First-principles data

- β-Bi$_{2}$O$_{3}$: r2SCAN ε(0) 34; vs experimental value: Bi2O3 (P21/c): static permittivity = 18.2 (298 K, at 2 MHz)
- BaSr3H4N4 (Imm2): PBEsol (remark: doubtful) ε(0) 15
- La3AgSnSe7 (P63): r2SCAN and r2SCAN+rVV10 ε(0) 17
- tetragonal LiNa$_{2}$CuO$_{2}$ (I4/mmm): r2SCAN ε(0) 8
- orthorhombic TiGeSi$_{2}$O$_{8}$ (Immm), under biaxial strain of +1.6% in the (001) plane: PBEsol ε(0) 24
- trigonal SiS$_{2}$ (P3$_{2}$21), 4.5 GPa: LDA ε(0) 10
- rhombohedral Y$_{6}$TeO$_{12}$ (R-3): r2SCAN ε(0) 14
- K2Mg2SbP (P4mm), 1 + 1 superlattice: PBEsol (remark: doubtful) ε(0) 12
- monoclinic Hg$_{3}$H$_{2}$As$_{2}$O$_{8}$ (C2/c): r2SCAN and r2SCAN+rVV10 ε(0) 10
- orthorhombic CuGeO3 (Pmma): r2SCAN+U+rVV10, with HSE06's ε∞ ε(0) 7
- monoclinic Ag$_{2}$HgSiTeS$_{3}$ (Cm): r2SCAN and r2SCAN+rVV10 ε(0) 15
- clinoenstatite-type MgGeO$_{3}$: r2SCAN ε(0) 8; vs experimental value: MgGeO3 (Pbca): static permittivity = 6.8 (polycrystal, microwave dielectric measurement)
- cubic double perovskite Sr$_{2}$AlNbO$_{6}$, under biaxial strain of -1% in the (110) plane: PBEsol ε(0) 26; vs experimental value: unstrained Sr2AlNbO6 (Fm-3m): static permittivity = 19 (ceramic, at 8.3 GHz, sintered in oxygen)
- monoclinic Cs$_{2}$SrPb$_{2}$Se$_{4}$ (C2/m), under biaxial strain of -1.5% in the (001) plane: r2SCAN ε(0) 11
- monoclinic Ca$_{2}$MgMnSe$_{4}$ (P2/m): r2SCAN and PBEsol+U ε(0) 16
- Cs2MgSiTe4 (I-42m): PBEsol ε(0) 9